Simulation summary

| compound | symmetry | case | functional | remark | result | experimental value |
|---|---|---|---|---|---|---|
| AlGaAs₂ | P3m1 | - | r2SCAN | - | high-frequency relative permittivity 9.69 | - |
| PbThB₂O₆ | R3̄ | - | r2SCAN | - | density ρ 6.57 g cm⁻³; formation energy ΔEcp relative to the most competing phases 65 meV atom⁻¹; cohesive energy Ec 6.60 eV atom⁻¹ | - |
| Zn₃MgTe₄ | Pmm2 | - | PBE | doubtful | εs 11.0 | - |
| SnCuCa | P6₃/mmc | - | r2SCAN | - | formation energy from the elements -0.44 eV atom⁻¹ | - |
| Ce3B2N4 | Immm | - | r2SCAN | - | formation energy from the elements -1.55 eV atom⁻¹ | - |
| MgY | Pm3̄m | on the lattice of YIr | TPSS | - | electronic DOS in a window of about ±0.2 eV centered on the Fermi energy 0.823 states/eV per atom; Fermi-surface average of vF 3.547 10⁵ m/s | - |
| TiO₂(B) | C2/m | +2.4% biaxial strain in the (010) plane | GFN1-xTB (tight binding) | - | mean atomic volume 10.9 A^3/atom | unstrained TiO2 (P42/mnm): volume 10.41 Å³/atom (diffraction) |
| SnPbI₄ | P2/m | - | vdW-DF-cx | - | net spin moment 0.00 μ_B/atom | - |
| PdK₃P₂I | P2₁/m | - | DD-r²SCANH with spin-orbit coupling | - | theoretical VBM–CBM gap 2.35 eV | - |
| BaCaSi | Pnma | gap: own, wavelength: 589, thickness: 500 | r²SCAN with independent particles and LAK's gap, at long wavelengths | - | n(0) (IPA) 3.74; Δn(ω→0) in the IPA 0.127 | - |
| NaBiSe2 | R-3m | on the lattice of NaInSe2 | rSCAN | - | hole effective mass mh* harmonically averaged over directions 0.880 m_0 | - |
| WMoC | R3m | - | PBE | - | formation energy from the elements -0.07 eV atom⁻¹ | - |
| MnSr₂O₂Cl₂ | I4/mmm | - | r²SCAN+U | - | net spin moment 0.00 μ_B/atom | - |
| IrThSi₃ | I4mm | - | r2SCAN | - | net spin moment 0.00 μ_B/atom | - |
| AuCsCl₆ | R3̄m | - | HSE06 | - | theoretical VBM–CBM gap 1.75 eV | - |
| 3R-MoSSe | R3m | two-dimensional (2D) nanosheet, 1 layer | r²SCAN+rVV10 | - | energy of cleavage 0.38 J/m² | - |
| LuErCl₆ | R3̄ | - | r²SCAN+rVV10 | - | density ρ 4.38 g cm⁻³; formation energy ΔEcp relative to the most competing phases 13 meV atom⁻¹ | - |
| PSeCl | P2₁/c | - | the Bethe-Salpeter equation (on r²SCAN's bands) | - | Eb^BSE (lowest singlet exciton) 0.611 eV; energy separation from S1 to the first bright excitonic state 0.000 meV; total oscillator strength of the lowest bright exciton 0.61 per nm³; oscillator strength f of the lowest-energy bright exciton, maximized over light polarization 1.8 per nm³; E(S1) − E(T1) 314.0 meV | - |
| Ti₂KF₇ | Amm2 | - | r²SCAN+U | - | formation energy from the elements -3.58 eV atom⁻¹ | - |
| AlBe₃AgS₅ | P31m | - | r2SCAN | - | net spin moment 0.00 μ_B/atom | - |
| rutile ZnF₂ | - | - | PBEsol | without LO-TO splitting | ω_max(Γ) 509 1/cm | highest zone-centre phonon 522 cm⁻¹ (rutile, single crystal, B2g, Raman) |
| BaLi₂GeO₄ | P6₃cm | - | DD-r²SCANH with spin-orbit coupling | - | theoretical VBM–CBM gap 7.40 eV | - |
| D022 Al₃Ta | I4/mmm | - | PET-OMAD-S (machine-learned potential) | - | θD^el 457.7 K | - |
| Li₄SbO₅ | P1̄ | - | a learned potential, on a structure that the potential relaxed and DFT didn't | - | equilibrium volume V0 from ML force field relaxation only (no DFT relaxation) 9.43 A^3/atom; formation energy from a machine-learning potential on its own relaxed structure without DFT relaxation -1.979 eV atom⁻¹; MLP-predicted formation energy with respect to competing phases for a structure relaxed by the MLP only, without DFT 51 meV atom⁻¹ | - |
| SnMnI₄ | C2/m | - | r²SCAN+rVV10 | - | density ρ 5.05 g cm⁻³; formation energy ΔEcp relative to the most competing phases 16 meV atom⁻¹; cohesive energy Ec 2.77 eV atom⁻¹ | - |
| LiSO3F | P1 | - | HSE06 | - | theoretical VBM–CBM gap 7.64 eV | - |
| 2H-CuYO₂ | - | - | r2SCAN | - | mean atomic volume 15.3 A^3/atom | - |
| Mn₄SrBaAs₄ | P4/mmm | - | r2SCAN | - | formation energy from the elements -0.96 eV atom⁻¹ | - |
| NaOCN | Ima2 | - | r2SCAN | - | density ρ 2.05 g cm⁻³; cohesive energy Ec 5.08 eV atom⁻¹ | - |
| RuSe₂ | Pnnm | on the lattice of FeSe2 | PBE0 | - | theoretical VBM–CBM gap 2.00 eV | unstrained RuSe2 (Pa-3): optical gap 1.0 eV (300 K, direct) |
| TaAlO₄ | I4₁md | - | HSE06 | - | theoretical VBM–CBM gap 4.31 eV | - |
| VCrNiO₆ | Cm | - | r²SCAN+U | - | theoretical VBM–CBM gap 1.64 eV | - |